Computed values

Calculations on PbO₂ (Pnma) with r2SCAN meta-GGA yield a calculated band gap of 0.00 eV. In experiments on PbO2 (β, P42/mnm), the optical gap is 1.7 eV.
With r2SCAN meta-GGA, we obtain for CrPaS₄ (C2/c) an electrons per atom (filled shells, Cr 3d) of 4.7, a band centre from the valence band top (filled shells, Cr 3d) of -2.13 eV, an electrons per atom (filled shells, Pa 6d) of 2.7, an electrons per atom (filled shells, Pa 5f) of 1.7, a band centre from the valence band top (filled shells, Pa 5f) of -1.60 eV and an electrons per atom (filled shells, S 3p) of 4.4.
With r2SCAN+rVV10, we obtain for CeSn3 (Pm-3m) a volume of 25.9 Å³ per atom. When CeSn3 (Pm-3m) is measured, the volume is 26.14 Å³/atom (diffraction).
Calculations on Co2NiRh (I4/mmm) with r2SCAN meta-GGA yield an energy of formation of 0.00 eV per atom.